[r²SCAN] hexagonal Mg3Rh3Ga2B (No. 189): plasma frequency = 2.86 eV, rms Fermi velocity = 4.02 ×10⁵ m/s, resistivity times mean free path = 26.3 ×10⁻¹⁶ Ω m², lowest plasma frequency = 2.48 eV, highest plasma frequency = 3.51 eV, resistivity times mean free path along best axis = 17.8 ×10⁻¹⁶ Ω m²
[r²SCAN] monoclinic lithium hexatitanate (No. 12), for T = 300 K: median free path (heat carriers) = 25 nm, median speed (heat carriers) = 3.7 km/s, median lifetime (heat carriers) = 4.9 ps
[r²SCAN+U] K2CdFeO4 (I-4): electron density of states mass = 9.5 m_e, effective density of conduction states at 300 K = 7.3e+20 per cm³, distance to the next conduction band of its spin = 0.01 eV, hole mass = 5.9 m_e, hole density of states mass = 8.4 m_e, effective density of valence states at 300 K = 6.1e+20 per cm³
[r²SCAN with HSE06 band edges] Sr5Ti2N6 (C2/c), Ti vacancy, in the growth that favours it most (remark: further charges may be stable): formation energy with Fermi level at valence band top (charge -2) = 7.11 eV, formation energy with Fermi level at valence band top (charge -4) = 11.90 eV
[r²SCAN+rVV10 shifted to the HSE06 gap] monoclinic LaCuTeSe (No. 14): refractive index at 589 nm (at 17° from a) = 3.61, refractive index at 589 nm (at 12° from c) = 4.06, refractive index at 589 nm (along b) = 4.07
[r²SCAN+U shifted to the HSE06 gap] elpasolite Cs2KCrF6: refractive index at long wavelengths = 1.51, electronic permittivity = 2.29, refractive index at 589 nm = 1.52, Abbe number = 84, onset of direct absorption at 1 per μm = 8.45 eV, calculated onset above band gap = 2.50 eV
[HSE] monoclinic NpPu2F8 (No. 12): calculated band gap = 0.00 eV
[GGA-PBEsol] EuAu2Ge2 (I4/mmm): resistivity at 300 K = 25.0 μΩ cm
[r²SCAN] rhombohedral BaCa2LaAu4 (No. 166): daylight through a 10 nm film = 62 %, width of hyperbolic range = 0.00 eV, mean interband ε2 from 800 to 2500 nm = 27
[r²SCAN+rVV10] CaPbSnGeTe4 (Pmmm): bulk modulus = 46 GPa
[PET-MAD-S 1.6 (machine-learned potential)] triclinic Sr2Se3S3 (No. 1): transverse speed of sound in a polycrystal = 1.672 km/s, elastic Debye temperature = 187.0 K
[r²SCAN] orthorhombic Ca2PN3 (No. 64), gap: HSE06, wavelength: 589, thickness: 500: calculated Kane energy of the transition across the least direct gap = 0.00 eV
[r²SCAN+rVV10] Tl2PdI2Br4 (C2/m): mean electron mass = 0.48 electron masses
[HSE] ilmenite-type magnesium metagermanate: calculated smallest direct gap = 5.905 eV [observed: MgGeO3 (Pbca): optical gap 5.68 eV (polycrystal, 295 K, diffuse reflectance)]
[r²SCAN] monoclinic Au8Sn3 (No. 12): interband ε2 (0.5 eV) = 106, interband ε2 (0.75 eV) = 74, interband ε2 (1 eV) = 50, interband ε2 (1.25 eV) = 38, interband ε2 (1.5 eV) = 30, interband ε2 (2 eV) = 19
[r²SCAN] cubic Fe6Zn2B (No. 225): colour CIELAB (L*) = 80, colour CIELAB (a*) = 0.00, colour CIELAB (b*) = 10, colour CIELAB (C*) = 10
[HSE] trigonal BaZn2V2O8 (No. 147): calculated band gap = 5.32 eV
[r²SCAN] orthorhombic WNiPt2 (No. 47): mean interband ε2 from 800 to 2500 nm = 38
[r²SCAN] rhombohedral Pd2Sn4Sb (No. 166): colour CIELAB (L*) = 89, colour CIELAB (a*) = -1, colour CIELAB (b*) = 2, colour CIELAB (C*) = 2
[r²SCAN] tetragonal LaPd2SiP (No. 107): width of hyperbolic range = 0.00 eV, mean interband ε2 from 800 to 2500 nm = 18
[r²SCAN] tetragonal Rb4Si11O24 (No. 81): energy of formation = -2.81 eV per atom
[r²SCAN+rVV10] tetragonal TlAuS2 (No. 127): colour CIELAB (L*) = 67, colour CIELAB (a*) = 1, colour CIELAB (b*) = 3, colour CIELAB (C*) = 3
[r²SCAN] rhombohedral Sc4Pd3Sn (No. 166): elastic constant (C11) = 149 GPa, elastic constant (C12) = 100 GPa, elastic constant (C13) = 76.3 GPa, elastic constant (C33) = 169 GPa, elastic constant (C44) = 33.5 GPa, elastic constant (C14) = -4.4 GPa
[r²SCAN+SOC] monoclinic TlHP2O7 (No. 14), p-type conduction (remark: The holes are so heavy that they may hop rather than move in bands, which the calculation assumes): Seebeck coefficient at 600 K (doping 1e+18 per cm³) = 801 μV/K, Seebeck coefficient at 600 K (doping 1e+19 per cm³) = 602 μV/K, Seebeck coefficient at 600 K (doping 1e+20 per cm³) = 403 μV/K, Seebeck coefficient at 600 K (doping 1e+21 per cm³) = 200 μV/K